First-principles data

formula  space group  method  result  measured
Ag(BF4)Cl  P4/nmm  r2SCAN meta-GGA  TN 31 K; magnetic transition temperature (MFA) 51 K; paramagnetic Curie temperature θp -50 K; magnon bandwidth W 115 meV; max. magnon speed 69 km s⁻¹; minimum magnon velocity v_min 45 km s⁻¹  -
Cu2OF2  Fddd  r2SCAN+U  TN 43 K; magnetic transition temperature (MFA) 77 K; paramagnetic Curie temperature θp -25 K; magnon bandwidth W 51 meV; max. magnon speed 20 km s⁻¹  -
tetragonal CuCa₂O₂F₂  I4/mmm, no. 139  r2SCAN meta-GGA  TN 171 K; magnetic transition temperature (MFA) 377 K; paramagnetic Curie temperature θp -342 K; magnon bandwidth W 567 meV; max. magnon speed 160 km s⁻¹  -
monoclinic ReNa₂F₇  C2/c, no. 15  r2SCAN meta-GGA  TN 5.8 K; magnetic transition temperature (MFA) 12 K; paramagnetic Curie temperature θp -13 K; magnon bandwidth W 3.3 meV; max. magnon speed 2.0 km s⁻¹; minimum magnon velocity v_min 0.53 km s⁻¹  -
triclinic CoAgF₆  P1̄, no. 2  r2SCAN+U+rVV10  TN 18 K; magnetic transition temperature (MFA) 25 K; paramagnetic Curie temperature θp 0.51 K; magnon bandwidth W 5.5 meV; max. magnon speed 1.9 km s⁻¹  -
orthorhombic chromium(III) fluoride  Pnma, no. 62  r2SCAN+U  TN 32 K; magnetic transition temperature (MFA) 43 K; paramagnetic Curie temperature θp -37 K; magnon bandwidth W 7.8 meV; max. magnon speed 2.6 km s⁻¹  CrF3 (R-3c): Curie-Weiss temperature -124 K; CrF3 (VF3 type, R-3c): Néel temperature 69.8 K (canted antiferromagnet)
SnVSe2  P63/mmc  r2SCAN meta-GGA  TN 66 K; magnetic transition temperature (MFA) 160 K; paramagnetic Curie temperature θp -359 K; magnon bandwidth W 150 meV; minimum magnon velocity v_min 26 km s⁻¹  -
ZrCo  Cmcm  r2SCAN meta-GGA  TN 302 K; magnetic transition temperature (MFA) 426 K  -
BaTa(PO4)2  C2/m  r2SCAN meta-GGA  TN 8.1 K; magnetic transition temperature (MFA) 58 K; paramagnetic Curie temperature θp -57 K; magnon bandwidth W 30 meV; max. magnon speed 23 km s⁻¹  -
monoclinic ferrous pyrophosphate  P2₁/c, no. 14  r2SCAN+U  TN 11 K; magnetic transition temperature (MFA) 18 K; paramagnetic Curie temperature θp -0.99 K; magnon bandwidth W 3.6 meV; max. magnon speed 0.83 km s⁻¹; minimum magnon velocity v_min 0.19 km s⁻¹  -
VO(HPO4)·2H2O  P21/c  r2SCAN+U+rVV10  TN 1.6 K; magnetic transition temperature (MFA) 6.4 K; paramagnetic Curie temperature θp 0.58 K; magnon bandwidth W 4.5 meV; max. magnon speed 0.79 km s⁻¹  -
HgFe2Cl8  C2/m  r2SCAN+U+rVV10  TN 18 K; magnetic transition temperature (MFA) 30 K; paramagnetic Curie temperature θp -45 K; magnon bandwidth W 3.7 meV; max. magnon speed 2.6 km s⁻¹; minimum magnon velocity v_min 0.54 km s⁻¹  -
CoSeO4·H2O  C2/c  r2SCAN+U  TN 20 K; magnetic transition temperature (MFA) 28 K; paramagnetic Curie temperature θp -22 K; magnon bandwidth W 5.3 meV; max. magnon speed 2.2 km s⁻¹; minimum magnon velocity v_min 1.7 km s⁻¹  -
tetragonal Ni₂Ag₃F₇  I4/mmm, no. 139  r2SCAN+U  TN 132 K; magnetic transition temperature (MFA) 251 K; paramagnetic Curie temperature θp -264 K; magnon bandwidth W 65 meV; max. magnon speed 25 km s⁻¹  -
MnGe2F6  C2/c  r2SCAN+U+rVV10  TN 1.5 K; magnetic transition temperature (MFA) 2.5 K; paramagnetic Curie temperature θp -3.1 K; magnon bandwidth W 0.27 meV; max. magnon speed 0.13 km s⁻¹; minimum magnon velocity v_min 0.08 km s⁻¹  -
MgMn(SeO4)2  I-4m2  r2SCAN+U  TN 9.3 K; magnetic transition temperature (MFA) 23 K; paramagnetic Curie temperature θp -30 K; magnon bandwidth W 2.7 meV; max. magnon speed 2.0 km s⁻¹; minimum magnon velocity v_min 0.02 km s⁻¹  -
triclinic CrMgLu₂O₆  P1̄, no. 2  r2SCAN+U  TN 14 K; magnetic transition temperature (MFA) 21 K; paramagnetic Curie temperature θp 15 K; magnon bandwidth W 9.3 meV; max. magnon speed 1.3 km s⁻¹; minimum magnon velocity v_min 0.41 km s⁻¹  -
monoclinic CCPS  P2₁/c, no. 14  r2SCAN+rVV10  TN 30 K; magnetic transition temperature (MFA) 48 K; paramagnetic Curie temperature θp 45 K; magnon bandwidth W 12 meV; max. magnon speed 1.0 km s⁻¹; minimum magnon velocity v_min 0.28 km s⁻¹  Néel temperature 32 K (for Cr, of the Cr moments); Cr0.5Cu0.5PS3 (alloy, C2/c): Curie-Weiss temperature 31.5 K
hexagonal TiFe₂Ba₃O₉  P6₃mc, no. 186  r2SCAN+U  TN 117 K; magnetic transition temperature (MFA) 263 K; paramagnetic Curie temperature θp 226 K; magnon bandwidth W 80 meV; max. magnon speed 1.6 km s⁻¹; minimum magnon velocity v_min 0.81 km s⁻¹  -
triclinic CuSnS₂O₈  P1̄, no. 2  r2SCAN+U  TN 0.73 K; magnetic transition temperature (MFA) 1.9 K; paramagnetic Curie temperature θp -2.0 K; magnon bandwidth W 1.0 meV; max. magnon speed 0.67 km s⁻¹; minimum magnon velocity v_min 0.13 km s⁻¹  -
orthorhombic FeAcO₃  Imma, no. 74  r2SCAN meta-GGA  TN 712 K; magnetic transition temperature (MFA) 960 K; paramagnetic Curie temperature θp -877 K; magnon bandwidth W 110 meV; max. magnon speed 40 km s⁻¹  -
monoclinic CaCrO₅P  C2/c, no. 15  r2SCAN+U  TN 39 K; magnetic transition temperature (MFA) 149 K; paramagnetic Curie temperature θp -145 K; magnon bandwidth W 26 meV; max. magnon speed 13 km s⁻¹; minimum magnon velocity v_min 1.9 km s⁻¹  -
orthorhombic MnAgRb₂Br₅  Cmc2₁, no. 36  r2SCAN+U+rVV10  TN 5.3 K; magnetic transition temperature (MFA) 35 K; paramagnetic Curie temperature θp -35 K; magnon bandwidth W 3.7 meV; max. magnon speed 2.4 km s⁻¹  -
monoclinic Mn₃RbO₆  C2/m, no. 12  r2SCAN+U  TN 51 K; magnetic transition temperature (MFA) 131 K; paramagnetic Curie temperature θp 41 K; magnon bandwidth W 30 meV; max. magnon speed 2.3 km s⁻¹; minimum magnon velocity v_min 0.30 km s⁻¹  -